{"compound": "BPBr6", "space_group": "Pnma, #62", "method": "HSE06", "theoretical minimum direct band gap [eV]": 3.96, "theoretical band gap including spin-orbit coupling [eV]": 3.89}
{"compound": "Li2RuBr6", "space_group": "P-31m, #162", "method": "HSE06", "theoretical minimum direct band gap [eV]": 1.50}
{"compound": "Pb3Ga2Cl8", "space_group": "C2/m, #12", "method": "r2SCAN+rVV10", "theoretical minimum direct band gap [eV]": 2.33, "theoretical band gap including spin-orbit coupling [eV]": 2.00}
{"compound": "Hg2(SH)SCl", "space_group": "P21/m", "method": "HSE06+D3", "theoretical minimum direct band gap [eV]": 1.66, "theoretical band gap including spin-orbit coupling [eV]": 1.66, "crystal density [g/cc]": 6.11, "formation energy with respect to competing phases [meV atom⁻¹]": 61}
{"compound": "C14H7ClN4O5", "space_group": "P-1", "method": "HSE06", "theoretical minimum direct band gap [eV]": 3.24, "theoretical band gap including spin-orbit coupling [eV]": 3.24}
{"compound": "Cs2MgTiS4", "space_group": "Fddd, #70", "method": "HSE06", "theoretical minimum direct band gap [eV]": 3.29, "theoretical band gap including spin-orbit coupling [eV]": 3.29}
{"compound": "perovskite PrMnO3", "method": "HSE06", "remark": "4f levels left out", "theoretical minimum direct band gap [eV]": 1.35, "experiment": "band gap 1.0 eV (perovskite, 30 K, pump-probe reflectance action spectrum)"}
{"compound": "Fr2AgGaF6", "space_group": "Fm-3m, #225", "method": "HSE06", "theoretical minimum direct band gap [eV]": 4.79, "theoretical band gap including spin-orbit coupling [eV]": 4.73, "theoretical minimum direct band gap with spin-orbit coupling [eV]": 4.73}
{"compound": "C10H14Br2ClN", "space_group": "P-1, #2", "method": "HSE06", "theoretical minimum direct band gap [eV]": 4.86, "theoretical band gap including spin-orbit coupling [eV]": 4.69}
{"compound": "Fr2ScF5", "space_group": "P4/mmm, #123", "method": "HSE06", "theoretical minimum direct band gap [eV]": 7.93, "theoretical band gap including spin-orbit coupling [eV]": 7.52, "theoretical minimum direct band gap with spin-orbit coupling [eV]": 7.52}
{"compound": "ZnSb2F12", "space_group": "P-1, #2", "method": "r2SCAN+rVV10", "theoretical minimum direct band gap [eV]": 5.08, "theoretical band gap including spin-orbit coupling [eV]": 5.03}
{"compound": "AuPaBr6", "space_group": "P-1, #2", "method": "r2SCAN+rVV10", "theoretical minimum direct band gap [eV]": 1.69, "theoretical band gap including spin-orbit coupling [eV]": 1.45}